Simulation summary

r2SCAN+U predicts that rhombohedral Fe₇CoSr₇BaO₂₄ (space group R3m) has a calculated band gap of 0.00 eV.
SG4 predicts that trigonal TiHf₂Se₄Te₂ (space group P3m1) has a calculated band gap of 0.00 eV.
CAM-B3LYP predicts that monoclinic ordered Ga₀.₂₅In₀.₂₅Al₀.₅N (space group C2/m) (+1.5% [001] uniaxial strain) has a calculated band gap of 6.35 eV.
r2SCAN gives K4GeO3(NH2)2 (space group P21/c) a calculated band gap of 3.15 eV.
DD-RSH-CAM with spin-orbit coupling predicts that trigonal Be₂ZnSe₃ (space group P3m1) has a calculated band gap of 3.51 eV.
HSE06 predicts that triclinic Sn₈BeLa₁₆Ca₇O₄₈ (space group P1) has a calculated band gap of 5.60 eV.
GLLB-SC predicts that triclinic C₃S₈ (space group P-1) (at 2 GPa) has a calculated band gap of 1.98 eV.
HSE06+D3 gives CoBr2 (space group P-3m1) (remark: D3 may have made this false) a calculated band gap of 3.50 eV. In experiments on CoBr2 (P-3m1), the band gap is 3.0 eV (film, 1 layer, scanning tunnelling spectroscopy).
HSE06 gives rhombohedral PbLiF₃ (space group R3c) a calculated band gap of 5.67 eV.
HSE06 gives tetragonal ordered Mg₀.₅Zn₀.₅SnAs₂ (space group I-4) a calculated band gap of 0.98 eV.
r2SCAN-L gives cubic SnAlPt (space group F-43m) a calculated band gap of 0.00 eV.
HSE06 gives tetragonal SnCdAg₂Te₄ (space group I-4) a calculated band gap of 0.75 eV.